DFT results

crystal, space group, system, method, average volume per atom [Å3/atom], experimental value
K2Cu2GeBr6, C2/m, -, r²SCAN+rVV10, 29.5, -
Cu6AgIn, P-6m2, -, r2SCAN, 13.4, -
MgAgAs-type ErPdSb, -, -, HSE06, 23.2, -
Ca2Au3Ga, "Cm, #8", -, PET-OMat-S (machine-learned potential), 22.4, -
PuP2H8Cl6, Fm-3m, -, r²SCAN+rVV10, 17.8, -
NiBe, "Pm-3m, #221", no spin, r2SCAN, 8.7, -
La4Sb2AsN2, "C2/m, #12", -, r²SCAN+rVV10, 30.1, -
Sc8PTe4S3, "R-3m, #166", -, r2SCAN, 21.4, -
In5Ga3P8, "C2/m, #12", -, PBEsol, 18.9, -
VBr3F6, P-1, -, r²SCAN+rVV10, 18.8, -
A15 Mo3Al, -, -, TM, 15.1, -
GaAl2P3, "Immm, #71", -, HSE06, 16.2, -
rock-salt CdO, -, -, LDA, 12.7, volume 12.94 Å³/atom (diffraction)
Na2TiCrS4, "P2/m, #10", -, HSE06, 18.4, -
ZrSi5Ge6, C222, -, r2SCAN, 22.7, -
Sc2MgZr, R3m, -, r2SCAN, 24.1, -
NaCuTe, "P4/nmm, #129", -, r2SCAN, 22.5, volume 22.73 Å³/atom (diffraction)
Hf2CrPd, "Fm-3m, #225", -, r2SCAN, 17.0, -
Lu2Fe2Cl, "P63/mmc, #194", -, r2SCAN, 19.7, -
Ti4Mo, P21/m, -, r2SCAN, 16.7, -
K3NdTb2S6, "C2/m, #12", -, r²SCAN+rVV10, 26.2, -
Cu3Nb2N3S, P63/mmc, -, r²SCAN+rVV10, 12.6, -
IrCu5Ga2, "Pbam, #55", -, r2SCAN, 12.5, -
Ir3WO8, "Immm, #71", -, r²SCAN+D3(BJ)-ATM, 10.8, -
Mn2Fe5Co, "P3m1, #156", -, SevenNet-l3i5 (machine-learned potential), 10.9, -
Hg2ZnS3, Imm2, -, r2SCAN, 23.6, -
Ar, "Pm-3n, #223", at 1.5 GPa, vdW-DF2, 31.0, -
Sc2SnS4, "C2/m, #12", -, LDA, 22.1, -
V3O6(AsO4), "P-4m2, #115", -, r²SCAN+rVV10, 12.3, -
Ga4PBi2Sb, R3m, -, HSE06, 28.2, -
LiTlInI3, P21/m, -, r²SCAN+rVV10, 40.1, -
Sr2Fe2MnCoSi4, "C222, #21", -, SevenNet-0 (machine-learned potential), 17.2, -